Simulation summary

Formula & Symmetry & System & Functional & Remark & Result & measured \\
\hline
LaB6 & Pm-3m & -0.8% biaxial strain in the (001) plane & DFT (PBEsol) & - & D(E) averaged from about 0.2 eV below to about 0.2 eV above EF 0.127 states/eV per atom; E_strain 2.069 meV atom⁻¹; mean in-plane stress (negative in compression) -4.227 GPa & - \\
MgCu2-type SrAl₂ & - & - & DFT (PBEsol) & - & D(E) averaged from about 0.2 eV below to about 0.2 eV above EF 0.488 states/eV per atom; Hill shear modulus 39.84 GPa; E_Hill 95.09 GPa; c11 101.5 GPa; c12 26.77 GPa; c44 41.59 GPa & - \\
Au₂InAl₂ & P3̄m1 & - & r2SCAN meta-GGA & - & average volume per atom 20 Å3/atom & - \\
ThAsTe & P4/nmm & - & DFT (PBE) & - & density 8.70 g/cc; energy above the convex hull of competing phases 17 meV atom⁻¹; cohesive energy (E_coh) 5.06 eV per atom; Fermi-level density of states 0.23 per eV per atom & - \\
NaSbO₂ & C2/c & - & r2SCAN+rVV10 & - & density 4.91 g/cc; energy above the convex hull of competing phases 16 meV atom⁻¹; cohesive energy (E_coh) 4.06 eV per atom & - \\
Cs₂Zn₁₀P₃Br₁₃ & Cm & temperature: 300 & Boltzmann equation in PBEsol & - & average phonon linewidth-to-frequency ratio at 300 K from the Boltzmann transport equation with PBEsol 10.7 % & - \\
BaSb & Immm & - & r2SCAN+rVV10 & - & density 4.75 g/cc; energy above the convex hull of competing phases 82 meV atom⁻¹; cohesive energy (E_coh) 3.65 eV per atom & - \\
NaSr₂Ni₃ & P6₃/mmc & - & r2SCAN meta-GGA & - & density 3.69 g/cc; cohesive energy (E_coh) 3.13 eV per atom; Fermi-level density of states 0.70 per eV per atom & - \\
delafossite CuAlO2 & R-3m & +1% biaxial strain in the (0001) plane & DFT (PBEsol) & without LO-TO splitting & top zone-centre optical mode 750 1/cm & unstrained CuAlO2 (delafossite, R-3m): highest zone-centre phonon 767 cm⁻¹ (powder, Raman spectroscopy) \\
CsKCaSi₄ & P2₁/m & - & r2SCAN meta-GGA & - & E_form -0.2 eV per atom & - \\
TlMgMoO4(OH) & Pna21 & no spin & r2SCAN+rVV10 & - & density 5.21 g/cc; cohesive energy (E_coh) 4.96 eV per atom & - \\
ScSbSeTe₂ & R3m & - & PBE+D3(BJ) & - & total density of states (TDOS) at EF 0.010 states/eV per atom & - \\
GaSe, doped with 10^17.75 cm⁻³ Zn, grown at 650 °C with anion share 1 & - & - & VASP (PBEsol with hybrid band edges) & - & base-10 logarithm of the hole concentration per cm³ 15.94; acceptor energy level 0.239 eV; supersaturation (μ − μ_sat) 0.259 eV & - \\
BaCu2(BO3)2 & I4/mcm & - & r2SCAN meta-GGA & - & magnetic moment 0.0 μB per atom & - \\
NbRh₃ & Pm3̄m & - & DFT (PBE) & - & D(E) averaged from about 0.2 eV below to about 0.2 eV above EF 0.592 states/eV per atom; average Fermi velocity 5.077 10⁵ m/s; Hill shear modulus 148.6 GPa; E_Hill 372.9 GPa; c11 400.6 GPa; c12 180.3 GPa & - \\
WSi & Pm-3m & on the lattice of RuSi & optB88-vdW & - & D(E) averaged from about 0.2 eV below to about 0.2 eV above EF 1.019 states/eV per atom; average Fermi velocity 5.015 10⁵ m/s & - \\
KBaCeTaO₆ & F4̄3m & - & HSE06 hybrid DFT & - & calculated smallest direct gap 3.97 eV & - \\
L12 Zr₃Al & - & under an applied pressure of 8 GPa & DFT (PBEsol) & - & lattice parameter along the a axis 4.235 Å; density 6.575 g/cc; average distance from each atom to its closest neighbor 2.994 Å; shortest Zr–neighbor distance in the first coordination shell 2.994 Å; longest Zr bond length in the first coordination shell 2.994 Å; volumetric change -6.412 % & Zr3Al (L1_2, Pm-3m) at ambient pressure: a = 4.37 Å; Zr3Al (Pm-3m) at ambient pressure: density 5.971 g/cm³ (X-ray density) \\
Cs₂Tl₃Zn₂F₉ & I4/mmm & - & an optimally tuned hybrid with spin-orbit coupling & - & calculated energy gap 6.8 eV & - \\
PbNi3O6 & P-31m & - & r2SCAN+U & - & maximum local moment m_max 1.65 Bohr magnetons; μ0M 0.00 T; energy of the lowest non-ferromagnetic order relative to the ferromagnetic state -35 meV per magnetic atom & - \\
ordered W₀.₅Mo₀.₅O₃ & Pm & 2D sheet, 2-layer stack & rev-vdW-DF2 & doubtful & surface ionisation energy 7.9 eV & - \\
LiCrSe₂ & R3̄m & - & r2SCAN meta-GGA & - & magnetic moment 0.0 μB per atom & - \\
MoCu & P4/nmm & - & PET-OMAD-S (machine-learned potential) & - & average volume per atom 14 Å3/atom & - \\
AlB2-type HfB₂ & P6/mmm & ε = -2.4% along [0001], all other strain components zero & DFT (PBEsol) & - & average distance from each atom to its closest neighbor 2.026 Å; shortest B–neighbor distance in the first coordination shell 1.805 Å; longest B bond length in the first coordination shell 1.805 Å & - \\
GaPO₄(100) surface & I4̄ & 10.0 Å thick film & HSE06@PBE & - & surface ionisation energy 9.8 eV & - \\
CsRu₂Sb₂ & I4/mmm & - & r2SCAN meta-GGA & - & imaginary part of the interband dielectric function averaged over 800–2500 nm 10.0; mean absorption cross section per unit volume of a small sphere in water at wavelengths from 700 to 1350 nm 6.0 μm² per μm³; mean absorption cross section per unit volume of a small sphere in water at wavelengths from 400 to 700 nm 17.2 μm² per μm³ & - \\
Ba₅Zr₅Ge₂S₁₉ & P2₁/m & - & r2SCAN+rVV10 & - & frequency of the lowest Γ-point optical mode 28 1/cm; max. Gamma-point phonon frequency (incl. LO/TO splitting) 442 1/cm; average frequency ω_avg of the polar lattice vibrations 82 1/cm & - \\
ordered IrGe₀.₂₅Si₀.₇₅ & Pm & - & r2SCAN meta-GGA & doubtful: it includes the strain energy of another functional's geometry & E_form -0.6 eV per atom & - \\
BaFeBO₄ & P6₃ & - & r2SCAN+U & - & calculated smallest direct gap 3.11 eV & - \\
InI & Cmcm & - & DFT-LDA & - & average volume per atom 34 Å3/atom & volume 37.35 Å³/atom (diffraction) \\
LuIr₂Be₂ & I4/mmm & - & r2SCAN meta-GGA & - & density 13.22 g/cc; cohesive energy (E_coh) 5.98 eV per atom; Fermi-level density of states 0.24 per eV per atom & - \\
Ag2MgGeSe4 & I-42m & - & r2SCAN meta-GGA & - & density 5.04 g/cc; energy above the convex hull of competing phases 30 meV atom⁻¹; cohesive energy (E_coh) 3.21 eV per atom & - \\